Simulation summary

Crystal; Space group; Method; Remark; Result; observed
tetragonal BeGeN2; P-42c, No. 112; evGW0 from r2SCAN; -; evGW0 direct band gap 5.18 eV; BeGeN2 (Pmc21): band gap 4.9 eV (powder, diffuse reflectance)
Cr2Al; P-3m1; DFT-r2SCAN; -; "log-log slope of magnetic moment versus volume 1.57; bulk modulus B 108 GPa"; -
monoclinic CoMgLa3; C2/m, No. 12; DFT-r2SCAN; -; "reflectivity for light of wavelength 450 nm 60 %; reflectivity for light of wavelength 550 nm 60 %; reflectivity for light of wavelength 633 nm 60 %; reflectivity for light of wavelength 650 nm 60 %"; -
tetragonal BiLa5Te4; I4/mmm, No. 139; r2SCAN+rVV10; metallic, and in good metals electrons carry most of the heat; "charge-carrier thermal conductivity LσT at 300 K calculated with r²SCAN 24 W/mK; B/G 2.18; speed of longitudinal sound waves 3.73 km/s; S-wave velocity VS 1.99 km/s; average sound velocity 2.22 km/s; ΘD 204 K; κph,min 0.41 W/mK"; -